Calculated properties

compound  space group  case  functional  remark  result  experiment
In2Ga3Al3Sb8  P3m1  -  r²SCAN+rVV10  doubtful: it includes the strain energy of another functional's geometry  formation energy per atom -0.18 eV/atom  -
Cs2AgIrCl6  Fm-3m  -  HSE12  -  computed band-gap energy 2.70 eV  -
Sr2V2O7  C2/m  point defect Eu(Sr)  r²SCAN with HSE06 band edges  -  trap level Et − Ev (+1/0) 2.86 eV; trap depth Ec − Et (+1/0) 2.03 eV  -
HfIrGe  Pnma  -  r2SCAN  -  shear modulus 96 GPa; Young's modulus 250 GPa  -
Cu2MgV2O8  P21/c  -  r2SCAN  -  me* at 17° from [10−1] 18 m₀; electron mass parallel to the b-axis 21 m₀  -
Hf2Si3  I-4m2  (110) facet  r²SCAN+rVV10  -  surface energy σ 2.00 J/m^2  -
C12H12I3N2Sb  P-1  -  r²SCAN+rVV10  -  principal component of the electric field gradient at the antimony site 18.2 ×10²¹ V/m²; (Vxx − Vyy)/Vzz at the Sb site 0.34; Sb quadrupolar coupling constant CQ (absolute value) 239 MHz; highest nuclear quadrupole resonance frequency of antimony 70.2 MHz  -
SrLaY2Co  P4/mmm  -  r2SCAN  -  bulk modulus K 36 GPa  -
VO3  C2/m  -  r²SCAN+rVV10  -  stiffness matrix element C44 11.8 GPa; stiffness matrix element C55 5.7 GPa; stiffness matrix element C66 40.3 GPa; stiffness matrix element C15 2.1 GPa; stiffness matrix element C25 -0.3 GPa; stiffness matrix element C35 -1.1 GPa  -
Sn2Se3  R-3c  -  HSE06  -  computed band-gap energy 0.00 eV  -
Fe2Ni3Ir2  C2/m  -  r²SCAN + SOC  -  magnetic anisotropy constant K 2.63 MJ/m³; MAE 0.28 meV per magnetic atom; anisotropy field 5.6 T; magnetic hardness parameter 1.54; theoretical (BH)_max 279 kJ/m³; spin magnetization μ₀M 1.18 T  -
Li2CdSnSe2Te2  C2  -  r2SCAN  -  lowest q = 0 optical phonon frequency ν_opt (minus sign if imaginary) 47.89 cm^-1; mean high-frequency relative permittivity 6.348; polarization-averaged long-wavelength refractive index 2.520  -
Ba5SrZn6  Cmmm  -  r2SCAN  -  imaginary part of the interband dielectric function at 3 eV 3.1; imaginary part of the interband dielectric function at 5 eV 3.0  -
MgCoBO4  Pnma  point defect Si(B)  r²SCAN with HSE06 band edges  -  trap level Et − Ev (+1/0) 3.18 eV; trap depth Ec − Et (+1/0) 1.23 eV  -
CuPdS2  Pmna  -  HSE06  -  computed band-gap energy 0.00 eV  -
CuSiO3·H2O dioptase  -  -  rev-vdW-DF2  -  bulk modulus K 91 GPa  -
Y2VRu3  Cmmm  -  r2SCAN  -  real part ε1 of the complex permittivity for 633 nm light -3.5; imaginary part of the relative permittivity at 633 nm 32  -
Ti3VCN  Imm2  -  PBEsol  -  lowest q = 0 optical phonon frequency ν_opt (minus sign if imaginary) 209.6 cm^-1; electron-phonon coupling constant λ 0.272; mean free path of electrons at 300 K 5.583 nm  -
K3ReCl2F6  C2/m  -  HSE06  -  computed band-gap energy 1.99 eV  -
La3TeS2  P-3m1  -  r²SCAN+rVV10  -  average Bader volume of La 23.4 Å3; average Bader volume of Te 40.4 Å3; average Bader volume of S 28.4 Å3  -
ThOS  P4/nmm  -  r2SCAN  -  atomic volume 17.9 Å3/atom  volume 17.66 Å³/atom (diffraction)
BaSr3O4  Pm-3m  (110) surface, ending in half a plane of Sr2O2 over BaSrO2  r2SCAN  -  empty surface state depth below EC 0.64 eV; half the trace of the surface stress tensor (tensile positive) 1.0 N/m  -
4H hexagonal perovskite BaRhO3  -  -  r2SCAN  -  magnetic moment at the Rh site 0.53 Bohr magnetons  -
2H-WS2  P63/mmc  point defect Si(i)  HSE06  -  trap level Et − Ev (+2/+1) 0.90 eV; trap depth Ec − Et (+2/+1) 0.69 eV  -
HfW7  Im-3m  -  r2SCAN  -  atomic volume 16.3 Å3/atom  -
C38H30N2O2  P-1  -  r²SCAN+rVV10  -  principal component of the electric field gradient at the oxygen site -17.3 ×10²¹ V/m²; (Vxx − Vyy)/Vzz at the O site 0.90; O quadrupolar coupling constant CQ (absolute value) 10.7 MHz; highest nuclear quadrupole resonance frequency of oxygen 2.88 MHz; principal component of the electric field gradient at the nitrogen site -9.96 ×10²¹ V/m²; (Vxx − Vyy)/Vzz at the N site 0.30  -
CaMo2O4  Fd-3m  (311) facet, top layer O (out of 3 O), then Mo, from the bulk band edges  r²SCAN+U  -  E_vac − E_VBM 4.61 eV  -
CoMoSe4  P2/c  -  BEEF-vdW  -  formation energy per atom -0.23 eV/atom  -
Sc2Co3Al9  C2/c  (20-1) facet, spin polarisation off  r2SCAN  -  surface energy σ 1.96 J/m^2  -
SrTiN2  P4/nmm  point defect Li(Sr), at the chemical potential limit most favorable to the defect  r²SCAN with HSE06 band edges  -  formation energy in the 0 charge state with the Fermi level at the valence band maximum 2.85 eV; formation energy in the -1 charge state with the Fermi level at the valence band maximum 2.87 eV  -
Pd6AuCu2Sn3  Pmmm  -  HSEsol+SOC  -  DOS near EF (about ±0.4 eV) 0.348 states/eV per atom  -
Tl2TbBiSe4  P2/m  -  r²SCAN+rVV10 shifted to the HSE06 gap  -  real part of the refractive index at 589 nm with the electric field 8° off the a axis 3.95; principal refractive index at 589 nm (axis nearly normal to the ab plane) 4.17; b-axis refractive index at 589 nm 4.17  -